Computed values

1. BaMnO$_6$W [P312], neutral O vacancy, 27-atom host supercell: PBEsol+DMFT largest lasting moment of a d shell in the paramagnet 3.853 μB, largest instantaneous moment of a d shell 3.945 μB
2. TiNbSnC [P-3m1]: r²SCAN unscreened plasma energy of free electrons 4.65 eV, least unscreened plasma energy over polarisations 2.42 eV, lowest plasmon 16.95 eV, sunlight absorbed by an opaque piece 44 %, daylight through a 10 nm film 30 %, width of hyperbolic range 0.00 eV
3. CaI$_6$Pb$_2$ [C2/m]: PBEsol+SOC computed smallest direct gap 1.970 eV
4. orthorhombic CV$_2$, uniaxially strained by +1% along [100]: r²SCAN lattice constant a 4.559 Å, lattice constant b 5.719 Å, lattice constant c 5.005 Å, density 5.797 g/cm³, mean distance to the nearest neighbour 2.006 Å, shortest distance from V to its first shell of neighbours 2.006 Å [lab value: CV2 (Pbcn): a = 4.57, b = 5.742, c = 5.026 Å (diffraction, on the paper's own axes); unstrained CV2 (hexagonal L'3, P63/mmc): density 5.62 g/cm³ (calculated from lattice constants, X-ray density)]
5. TaMoIr2 [P4/mmm], neutral Ir vacancy, 32-atom cell: HSE06 density of states within about 0.4 eV of the Fermi level 0.562 states/eV per atom
6. Ga$_8$Zn [I4/mmm]: r²SCAN states at the Fermi level 0.37 per eV per atom
7. Nb$_2$O$_{10}$TiU [Fddd], for T = 300 K: r²SCAN lattice thermal conductivity (a) 3.2 W/(m K), lattice thermal conductivity (b) 2.8 W/(m K), lattice thermal conductivity (c) 2.1 W/(m K)
8. ZrO$_2$(100) (polar orthorhombic hafnia type) covered by CoAl(110): r2SCAN+rVV10 with HSE06 band edges electron barrier 1.63 eV
9. AlAsB$_3$P$_3$ [Amm2], pressurized to 4.5 GPa: GFN1-xTB (tight binding) lowest optical phonon at the zone centre (negative if imaginary) -85.41 cm⁻¹
10. SeY$_2$Zn$_2$ [R$\bar{3}$m]: r²SCAN states at the Fermi level per eV per atom of its element (Y 4d) 1.38, states at the Fermi level per eV per atom of its element (Zn 3d) 0.017, states at the Fermi level per eV per atom of its element (Se 4p) 0.081
11. Nb$_6$O$_{16}$Sr [Amm2]: r²SCAN (remark: has imaginary modes; without LO-TO splitting) highest zone-center phonon frequency 872 cm⁻¹
12. Sb$_2$SrZn$_2$ [P$\bar{3}$m1]: r2SCAN+rVV10 reflectance (450 nm) 47 %, reflectance (550 nm) 45 %, reflectance (633 nm) 42 %, reflectance (650 nm) 42 %
13. hexagonal La$_2$O$_3$ [P$\bar{3}$m1], Hf incorporated on the La sublattice, in the growth environment that most promotes this defect: r2SCAN with HSE06 band edges formation energy with Fermi level at valence band top (charge +1) -3.16 eV
14. Bi$_2$Se$_3$ [P$\bar{3}$m1]: HSE06 computed layer band gap 1.44 eV
15. Ag$_8$F$_6$Se [R$\bar{3}$]: r²SCAN (remark: elastically unstable) elastic constant (C11) 76.9 GPa, elastic constant (C12) 70.1 GPa, elastic constant (C13) 64.3 GPa, elastic constant (C33) 67.4 GPa, elastic constant (C44) 1.5 GPa, elastic constant (C14) -1.0 GPa
16. O$_4$TiV [P2/c]: r2SCAN+U volume 10 Å³ per atom
17. C11H24BrNO2 [P-1]: r2SCAN+rVV10 shifted to the HSE06 gap onset of direct absorption at 1 per μm 5.84 eV, computed onset above band gap 0.03 eV, onset of direct absorption at 10 per μm 5.94 eV, direct absorption at 589 nm 0.00 per μm, efficiency of an ideal solar cell 0.5 μm thick by direct absorption 0.0 %
18. O$_3$ScY [Pnma], interstitial O, in the growth environment that most promotes this defect: r2SCAN with HSE06 band edges formation energy with Fermi level at valence band top (charge +1) 1.81 eV, formation energy with Fermi level at valence band top (charge 0) 2.51 eV, formation energy with Fermi level at valence band top (charge -1) 5.07 eV, formation energy with Fermi level at valence band top (charge -2) 7.33 eV
19. O$_9$Ra$_3$Sc$_4$ [R$\bar{3}$m]: r²SCAN net magnetic moment 0.0 μB per atom
20. Fm-3m CaS(100) on P21/m HfSe3(001): r2SCAN+rVV10 work of separation 0.309 J/m², shortest distance across 3.41 Å, interface dipole -0.189 eV
21. C7H7NO3Se [P-1]: HSE06+D3 volume 10 Å³ per atom
22. Al$_2$CuLiTe$_4$ [I$\bar{4}$]: MS0 (remark: doubtful) mean electron effective mass 0.20 electron masses
23. SrHgO2 [R-3m], at 300 K: r²SCAN lattice thermal conductivity within one 100 nm grain (a) 5.3 W/(m K), lattice thermal conductivity within one 100 nm grain (b) 5.3 W/(m K), lattice thermal conductivity within one 100 nm grain (c) 8.9 W/(m K)
24. CaMg5Sc4 [P4/mmm], neutral Mg vacancy (site 3 of 3), 40-atom cell: OFR2 density of states within about 0.4 eV of the Fermi level 1.084 states/eV per atom